Simulation summary

Crystal  Symmetry  System  Method  Remark  Result  measured
C14H8N6O4Pb  P2_12_12  -  r²SCAN+rVV10  -  effective mass of holes in the a direction 2.1 mₑ; mh* along c 9.3 mₑ  -
In5NP2As2  R3m  at 4 GPa  DFT-r2SCAN  -  a 4.035 Å; cell length c 49.83 Å; ρ 5.672 g/cm^3; mean NN distance 2.426 Å; minimum first-shell distance around In 2.144 Å; distance from indium to the furthest atom in its first coordination sphere 2.582 Å  -
RbLi2PaBr8  C2/m  -  r²SCAN+rVV10 shifted to the HSE06 gap  -  long-wavelength refractive index 1.75; electronic part of the relative permittivity (εel) 3.07; RI at 589 nm 1.82; long-wavelength refractive-index anisotropy 0.046; birefringence (λ = 589 nm) 0.072; direct-transition absorption onset at α = 1 × 10⁴ cm⁻¹ 2.84 eV  -
AgVBr6  R-3  -  r²SCAN+rVV10  -  nearest-neighbour V–Br distance 2.44 Å; nearest-neighbour Ag–Br distance 2.78 Å  -
Ti5Pt3  P63/mcm  neutral Pt-on-Ti antisite (15-fold site), 32-atom cell, Ti-rich  SOGGA  doubtful: it includes the strain energy of another functional's geometry  formation enthalpy 2.19 eV  -
La2InAl  P4/mmm  -  DFT-HSE06  -  enthalpy of formation -0.53 eV/atom  -
ScHf3Pd4  Pm  -  DFT-r2SCAN  -  elastic constant C11 194 GPa; elastic constant C12 139 GPa; elastic constant C13 138 GPa; elastic constant C22 206 GPa; elastic constant C23 109 GPa; elastic constant C33 154 GPa  -
Sr2Cu2CmRuO9  P3m1  -  DFT-r2SCAN  -  formation enthalpy with spin-orbit coupling -1.926 eV/atom; N(EF) including spin-orbit coupling 0.10 per eV per atom  -
Cu4ZrS4  I-42m  -  DFT-r2SCAN  -  elastic constant C11 131 GPa; elastic constant C12 50.7 GPa; elastic constant C13 62.1 GPa; elastic constant C33 111 GPa; elastic constant C44 34.1 GPa; elastic constant C66 46.9 GPa  -
Ba4YFe3O12  P-1  -  r²SCAN+U shifted to the HSE06 gap  -  calculated excess of the optical onset over the energy gap 0.02 eV; direct-transition absorption onset at α = 10 × 10⁴ cm⁻¹ 2.54 eV; absorption coefficient at 589 nm from direct transitions 2.5 per μm; theoretical maximum power conversion efficiency of a 0.5 μm thick solar cell from direct absorption 26.0 %  -
wurtzite GaAs  -  -  DFT-HSE06  -  calculated minimum direct band gap 1.35 eV; calculated Eg (with SOC) 1.23 eV  GaAs (cubic, F-43m): band gap = 1.42 eV (direct); GaAs (zincblende, F-43m): band gap = 1.42 eV (300 K, spectroscopic ellipsometry)
Ca2Ir4GeSi3  P-4m2  -  DFT-r2SCAN  -  Im ε_inter at ħω = 3 eV 10; Im ε_inter at ħω = 5 eV 6.2  -
YMg9Cu2  I4_1/amd  -  DFT-r2SCAN  -  unscreened Drude plasma energy 3.71 eV; minimum Drude plasma frequency over polarization directions 3.04 eV; energy of the lowest-lying plasmon 11.16 eV; plasmonic FOM (−Re ε/Im ε) at 633 nm 0.87; solar absorptance of an opaque sample 25 %; T_lum (film thickness 10 nm) 23 %  -
TiTaSi  -  film with its surfaces parallel to the (100) planes, approximately 11 Å thick, indexed in the ordered unit cell, with Hf on the outermost Ti sites  DFT-r2SCAN  -  DOS within ~0.2 eV of EF 0.738 states/eV per atom  -
TaW5  Cmmm  -  DFT-PBEsol  -  minimum optical phonon frequency ω_min at the Γ point (imaginary modes negative) 150.0 cm-1; λe-ph 0.203; mean free path le of conduction electrons at 300 K 22.93 nm  -
NiFe5(PO4)6  P1  -  DFT-HSE06  -  maximum absolute local magnetic moment on Fe (atomic-sphere integration) 4.15 Bohr magnetons; maximum absolute local magnetic moment on Ni (atomic-sphere integration) 2.12 Bohr magnetons; maximum absolute local magnetic moment on O (atomic-sphere integration) 0.21 Bohr magnetons  -
AgIn5Te8  P-42m  -  r²SCAN and r²SCAN+rVV10  signs depend on the cell's orientation  lattice-mediated part of the Pockels coefficient r41 0.96 pm/V; lattice-mediated part of the Pockels coefficient r63 0.44 pm/V  -
Ba3In2Se6  I4/mmm  -  MACE-MPA-0 (machine-learned potential)  -  minimum optical phonon frequency ω_min at the Γ point (imaginary modes negative) -33.19 cm-1  -
SnGeTe2  R3m  -  r²SCAN+rVV10  -  VB1–VB2 splitting 1.25 eV  -
Ta2Ni3Pt4  C2/m  -  DFT-r2SCAN  -  enthalpy of formation -0.57 eV/atom  -
Ca2InGe  P2_1/m  -  DFT-r2SCAN  -  nearest-neighbour In–Ge distance 2.76 Å; nearest-neighbour Ca–Ge distance 3.15 Å  -
Y2WMoSi2C  Cm  [001] axis strained uniaxially by +1%  SOGGA11  -  calculated band gap Eg 0.00 eV  -
Y5CuPb3  P6_3/mcm  -  DFT-r2SCAN  -  Vzz(Cu) -3.72 ×10²¹ V/m²; copper electric field gradient (EFG) asymmetry parameter 0.00; modulus of the copper nuclear quadrupole coupling e²Qq/h 19.8 MHz; highest ν_NQR(Cu) 9.89 MHz; Vzz(Pb) 24.2 ×10²¹ V/m²; lead electric field gradient (EFG) asymmetry parameter 0.14  -
Ni2Zr3Ge4  C2/m  -  r²SCAN+rVV10  doubtful: it includes the strain energy of another functional's geometry  enthalpy of formation -0.73 eV/atom  -
InHf5S8  C2/m  -  DFT-r2SCAN  -  unscreened Drude plasma energy 2.30 eV; minimum Drude plasma frequency over polarization directions 1.34 eV; energy of the lowest-lying plasmon 20.07 eV; solar absorptance of an opaque sample 61 %; T_lum (film thickness 10 nm) 65 %; hyperbolic bandwidth 0.00 eV  -
MgCm2IrO6  P2_1/c  -  DFT-r2SCAN  -  occupation number n_6d per Cm atom 1.2; centroid of the occupied Cm 6d PDOS (EF = 0) -4.56 eV; occupation number n_5f per Cm atom 7.1; centroid of the occupied Cm 5f PDOS (EF = 0) -2.02 eV; Ir 5d PDOS per atom integrated over occupied states 6.7; DOS-weighted average of E − EF over occupied Ir 5d states -3.57 eV  -
Be5Ga2N2S5  R3m  -  DD-r²SCANH with spin-orbit coupling  -  minimum direct energy gap less the fundamental gap with the dielectric-dependent hybrid DD-r²SCANH 0.00 eV  -
LaB2C2  P4/mbm  single copper impurity atom  DFT-r2SCAN  it replaces B  dissolution enthalpy under solute-saturated conditions 2.46 eV; solute relaxation volume 13.2 Å³ per solute atom  -
Nb3Mo(PO4)6  R3  -  r²SCAN+U  -  O 2p PDOS per atom integrated over occupied states 5.0; band center ε_2p − E_VBM of occupied O states -4.64 eV  -
UCuAs2  P4/nmm  -  DFT-HSE06  -  magnetic moment per atom 0.55 Bohr magnetons per atom  net moment = 0.318 μB/atom (by magnetic measurements, on a single crystal)
Ca3Mg4La  P4/mmm  neutral Ca self-interstitial, 32-atom cell, chemical potentials of the pure elements  PET-OMAD-S (machine-learned potential)  doubtful  formation enthalpy 2.08 eV  -
HgZnSn2Sb4  Fmm2  -  MACE-MPA-0 (machine-learned potential)  -  V/N 34.0 A^3/atom  -